Simulation summary

formula & space group & case & theory & remark & highest-frequency Γ mode without LO–TO splitting [cm^-1] & measured \\
\hline
Ti2Cr2N3 (titanium chromium nitride) & #139 & - & PET-OMat-S (machine-learned potential) & without LO-TO splitting & 692 & - \\
Ta-Nb compound Ta2Nb & #139 & - & DFT (PBEsol) & without LO-TO splitting & 182 & - \\
orthorhombic InO4V & - & -1.5% biaxial strain parallel to (100) & DFT (PBEsol) & without LO-TO splitting & 932 & unstrained InO4V (Cmcm): highest zone-centre phonon 918 cm⁻¹ (Raman) \\
Cs3Mo2Cl9 (cesium molybdenum chloride) & #194 & - & r²SCAN+U+rVV10 & without LO-TO splitting & 340 & - \\
CuC2N3 & Cmcm & - & MACE-MPA-0+D3(BJ) (machine-learned potential) & doubtful: it relaxed to a cell whose proportions differ from the given one's by over 8%; without LO-TO splitting & 2365 & highest zone-centre phonon 2294 cm⁻¹ (powder, Raman and infrared spectroscopy) \\
CaCr2O4 (calcium chromium oxide) & #62 & - & r²SCAN+U & without LO-TO splitting & 699 & - \\
double perovskite La2LiNbO6 & - & - & DFT (r2SCAN) & without LO-TO splitting & 717 & - \\
C2Ge6PbSi7 & #44 & ε_[001] = -0.8%, uniaxial & DFT (PBEsol) & without LO-TO splitting & 627 & - \\
Cu2ZnBr4 (copper zinc bromide) & #111 & under an applied pressure of 4.5 GPa & GFN1-xTB (tight binding) & doubtful: it relaxed to a cell whose proportions differ from the given one's by over 8%; without LO-TO splitting & 228 & - \\
Cd-Ir-Ni-Pb compound CdIrNiPb & #216 & - & DFT (PBEsol) & without LO-TO splitting & 155 & - \\
SrPdP (strontium palladium phosphide) & #194 & - & DFT (r2SCAN) & without LO-TO splitting & 305 & - \\
GaO9P3 & #14 & - & DFT (r2SCAN) & without LO-TO splitting & 1338 & - \\